Experimentally, As (Cmce) has a band gap of 0.29 eV (quoted from a scanning tunnelling study). We ran r²SCAN on As (space group Pmma) and found that its computed bandgap energy is 0.00 eV.
We ran HSE06@PBE on Cd1 Mg1 S2 (space group P-4m2, no. 115) (+2% biaxial strain in the (001) plane) and found that its computed bandgap energy is 3.10 eV.
Experiment gives CdAg (Pm-3m) a band gap of 0 eV (metallic, no gap). We ran PBE+D3(BJ) on CsCl-type CdAg and found that its computed bandgap energy is 0.00 eV.
When F2 O3 Te2 (space group P-1, no. 2) is calculated with G0W0 with spin-orbit coupling, the computed bandgap energy is 5.33 eV.
When Ba1 Ca1 Ge1 (space group P4/nmm, no. 129) is calculated with HSE, the computed bandgap energy is 0.42 eV.
When Ba1 Mg1 Si1 (space group Cmc21, no. 36) is calculated with HSE, the computed bandgap energy is 0.29 eV.
We ran HSE on Ba3 S4 Zn1 (space group Cmc21, no. 36) and found that its computed bandgap energy is 3.33 eV.
When Hg1 Li2 O4 Si1 (space group Pnma, no. 62) is calculated with r²SCAN, the computed bandgap energy is 2.02 eV.
When Rb2AgBi (space group Cmcm) is calculated with HSE, the computed bandgap energy is 1.32 eV.
We ran GGA-PBEsol on Al3 C5 Nb3 (space group P63/mmc, no. 194) and found that its computed bandgap energy is 0.00 eV.
In experiments on PbFCl (P4/nmm), the optical gap is 4.59 eV (single crystal, transmission edge). When matlockite (PbFCl) (space group P4/nmm, no. 129) is calculated with LDA, the computed bandgap energy is 3.16 eV.
When Ca1 Ge1 O3 (space group Imma, no. 74) is calculated with HSE, the computed bandgap energy is 3.63 eV.
When Co1 Ru2 W1 (space group P4/mmm, no. 123) is calculated with GGA-PBE, the computed bandgap energy is 0.00 eV.
We ran HSE on Cs3 F6 La1 (space group R-3, no. 148) and found that its computed bandgap energy is 7.76 eV.
When K2 Se4 Sn1 Zn1 (space group I-4, no. 82) is calculated with HSE, the computed bandgap energy is 2.34 eV.
In experiments on Ba2 Bi1 La1 O6 (C2/m), the optical gap is 1.77 eV (monoclinic double perovskite, powder, diffuse reflectance). We ran HSE on Ba2 Bi1 La1 O6 (space group C2/m, no. 12) and found that its computed bandgap energy is 3.50 eV.
We ran r²SCAN on F4 Zr1 (space group C2/c, no. 15) and found that its computed bandgap energy is 5.47 eV.
When Ni2 S3 Ti1 (space group P63/mmc, no. 194) is calculated with r²SCAN+rVV10, the computed bandgap energy is 0.00 eV.
We ran HSE on delta-AlO(OH) (space group Pmn21, no. 31) and found that its computed bandgap energy is 7.80 eV.
As measured, ScAs (Fm-3m) has a band gap of 0 eV (metallic, no gap). We ran GGA-PBE on rock salt ScAs and found that its computed bandgap energy is 0.00 eV.
We ran HSE on Ca2 Mg1 N2 (space group Cmc21, no. 36) and found that its computed bandgap energy is 2.54 eV.
When Ba2 C6 Th1 (space group C2/c, no. 15) is calculated with r²SCAN+rVV10, the computed bandgap energy is 0.00 eV.
When unstrained Pt (Fm-3m) is measured, the band gap is 0 eV (a metal, no gap). When Pt (space group Fm-3m) (+3% uniaxial strain along [110]) is calculated with GGA-PBEsol, the computed bandgap energy is 0.00 eV.
We ran HSE06@PBE on Cs1 F3 Hg1 (space group Pm-3m, no. 221) (on the lattice of CsCdF3) and found that its computed bandgap energy is 2.51 eV.
We ran r²SCAN on Ag1 Cu1 K2 O4 (space group Immm, no. 71) and found that its computed bandgap energy is 1.18 eV.
In the lab, Ca (Fm-3m) shows a band gap of 0 eV (fcc, a metal, no gap). We ran vdW-DF on fcc Ca (space group Fm-3m, no. 225) and found that its computed bandgap energy is 0.00 eV.
We ran HSE on Cd1 F7 Ta1 (space group Imma, no. 74) and found that its computed bandgap energy is 6.57 eV.
Measurements on SrSe (Fm-3m) find an optical gap of 3.73 eV (NaCl type, 300 K, absorption edge). When rock-salt SrSe (space group Fm-3m) is calculated with TPSS, the computed bandgap energy is 2.30 eV.
When Tl3PO3S (space group R-3) is calculated with G0W0 with spin-orbit coupling, the computed bandgap energy is 2.91 eV.
We ran DD-r²SCANH with spin-orbit coupling on Rb2KNaO2 (space group Ibam) and found that its computed bandgap energy is 4.93 eV.
Measurements on Al1 O4 P1 (phase not stated) at ambient pressure find an optical gap of 8.1 eV. When Al1 O4 P1 (space group I-4, no. 82) (at 12 GPa) is calculated with GW (G0W0@PBEsol), the computed bandgap energy is 9.22 eV.
We ran HSE on I1 O2 (space group C2, no. 5) and found that its computed bandgap energy is 3.47 eV.